Simulation summary

[r²SCAN+rVV10 with HSE06 band edges] CdI2-type hafnium disulphide, Ti_{Hf} center: E_ZPL (hole capture, initial charge -1) = 1.53 eV, dFC (hole capture, initial charge state -1) = 0.39 eV, average phonon energy for hole capture in charge state -1 = 35 meV, lower bound on the HR factor for hole capture at charge -1 = 11.2, classical barrier ΔEb for non-radiative hole capture in the -1 charge state = 0.83 eV, photoluminescence peak energy for radiative recombination of a valence-band hole with the defect in charge state -1 = 1.14 eV
[HSE06+SOC] In2SiTe (I-42d): Seebeck coefficient S of the undoped material at 600 K = -584 μV/K, Seebeck coefficient S of the undoped material at 900 K = -394 μV/K
[r²SCAN+rVV10] MgZnPN3 (Cc, #9): shear modulus = 97 GPa, Young's modulus of elasticity = 247 GPa
[a hydrogen-like model (on r²SCAN's band mass)] Cd5ZnO6 (C2/m, #12), Ga_{i} center (remark: a hydrogen-like estimate): donor energy level below the bottom of the conduction band = 0.00 eV, trap depth of the deepest defect level, relative to the nearest band edge = 0.04 eV
[DD-RSH-CAM] ordered CdSe0.75S0.25 (Pmn21, #31), H_{i} center (remark: further charges may be stable): ε(+/-) − Ev = 2.20 eV, Ec − ε(+/-) = 0.05 eV
[r²SCAN+U] NiTi2O5 (Cmcm): site-averaged Ni spin moment (incl. induced contributions) = 2 Bohr magnetons
[r2SCAN] TiPt7Ge2 (I4/mmm, #139): Ti 3d partial density of states at the Fermi level per eV per Ti atom = 0.43, Pt 5d partial density of states at the Fermi level per eV per Pt atom = 0.24, Ge 4s partial density of states at the Fermi level per eV per Ge atom = 0.039, Ge 4p partial density of states at the Fermi level per eV per Ge atom = 0.23
[LDA] CuZr2Sb3 (P-4m2, #115), +2% isotropic strain within the (001) plane: volume = 21.6 Å³/atom; vs observed: unstrained CuZr2Sb3 (P-4m2): volume = 22.51 Å³/atom (diffraction)
[r²SCAN+rVV10] InSe(0001) [P63/mmc]/anosovite-type Ta3N5(001): ideal work of separation = 0.446 J/m^2, closest atomic contact across the interface = 2.95 angstrom, interface dipole barrier = -0.425 eV
[r2SCAN] ordered Ba2NBr0.5I0.5 (R-3m, #166) (remark: doubtful: two programs disagree under PBEsol): E_f = -1.44 eV/atom
[r2SCAN] Th5Ge4As (I4/m, #87): N(EF) = 0.32 per eV per atom
[r2SCAN] Dy2Al3Si2 (C2/m): stiffness matrix element C44 = 93.9 GPa, stiffness matrix element C55 = 71.2 GPa, stiffness matrix element C66 = 71.5 GPa, stiffness matrix element C15 = 4.8 GPa, stiffness matrix element C25 = 3.3 GPa, stiffness matrix element C35 = 3.3 GPa
[r2SCAN] Au8In3Ga2 (C2/m): principal EFG component Vzz at the Ga site = 3.08 ×10²¹ V/m², EFG asymmetry parameter η at the Ga site = 0.47, absolute value of eQV_zz/h at the gallium nucleus = 12.7 MHz, frequency of the uppermost Ga NQR line = 6.60 MHz
[r2SCAN] Pd12Au3Ge (P4/mmm, #123): stiffness matrix element C11 = 200 GPa, stiffness matrix element C12 = 163 GPa, stiffness matrix element C13 = 164 GPa, stiffness matrix element C33 = 208 GPa, stiffness matrix element C44 = 64.8 GPa, stiffness matrix element C66 = 56.1 GPa
[r2SCAN] K2(OH)Br (P21/m, #11): bulk modulus B0 = 19 GPa
[r²SCAN, against HSE06's band edges] TiSn7O16 (Immm, #71), Au_{Sn} center: donor energy level below the bottom of the conduction band = 1.52 eV, acceptor ionisation energy (EA − EV) = 2.36 eV, trap depth of the deepest defect level, relative to the nearest band edge = 1.52 eV